YAg2Cd [Fm-3m] by DFT (PBEsol) => density 8.568 g/cm³, mean distance to the nearest neighbour 2.972 Å, lattice constant a 6.864 Å, mean distance from the Y site to its 8 nearest neighbours 2.972 Å
hexagonal LiGaGe [P6_3mc], ε_biax = -1% in the (0001) plane by AM05 => computed band gap 0.00 eV
orthorhombic LaTh2PS4 [P2_12_12_1] by r2SCAN+rVV10 => magnetic moment 0.00 μB/atom
cubic Nb3Fe3C [Fd-3m] by r2SCAN meta-GGA => volume 13.6 Å³/atom
monoclinic V3O [C2/m] by r2SCAN+rVV10 => formation energy -1.17 eV/atom
BeMoO4 [F-43m] by DFT (PBEsol) => bulk modulus 85 GPa
trigonal Rh3Si2 [P-3m1], Pt at the Rh position (12-fold site), 1-in-18 replacement by r2SCAN meta-GGA => substitution energy 0.22 eV
Na4H3I [Pm-3m] by DFT (PBEsol) (remark: doubtful: the cell and its end members may not have kept one structure) => energy of mixing from NaI and NaH in the Fm-3m structure 214.3 meV/atom
Sr3HfTi2O9 [P4/mmm], at 5 GPa by r2SCAN meta-GGA => electron effective mass 0.65 m_e
orthorhombic KNbWO6 [Ima2] by r2SCAN+rVV10 => formation energy -2.62 eV/atom
ScInN2 [P-4m2], -1% biaxial strain in the (001) plane by DFT (PBEsol) => lattice constant a 3.459 Å, lattice constant c 4.904 Å, density 5.314 g/cm³, mean distance to the nearest neighbour 2.102 Å, shortest distance from N to its first shell of neighbours 2.084 Å, longest distance from N to its first shell of neighbours 2.157 Å
BeAlB2 [R3m] by r2SCAN meta-GGA => density 2.60 g/cm³, cohesive energy 4.87 eV/atom, states at Fermi level 0.20 per eV per atom
trigonal CdHgZnS3 [P3m1], ε_biax = +1% in the (0001) plane by DFT (PBE) => computed band gap 0.46 eV
Cs2AgFeBr6 [R-3m] by r2SCAN+rVV10 => density 4.79 g/cm³, energy above competing phases 2 meV/atom, cohesive energy 3.10 eV/atom
trigonal lithium zirconium nitride [P-3m1], +2% strain along the [11-20] axis, no transverse cell relaxation by HSE06@PBE => computed band gap 2.94 eV
rock-salt tantalum carbide, ε_biax = +1% in the (001) plane by r2SCAN meta-GGA => lowest optical phonon at the zone centre (negative if imaginary) 508.4 cm⁻¹, resistivity from phonons at 300 K (in the basal plane) 24.76 μΩ cm, resistivity from phonons at 300 K (along c) 19.53 μΩ cm, electron-phonon coupling constant λ 1.086, electrons' mean free path at 300 K 3.212 nm [lab value: unstrained TaC (Fm-3m): resistivity = 25 μΩ cm (295 K, handbook value); unstrained TaC (fcc, Fm-3m): resistivity = 30 μΩ cm (293 K); unstrained TaC (rock salt, Fm-3m): electron–phonon coupling constant = 0.65 (powder, by McMillan's formula, specific heat and Tc with McMillan formula)]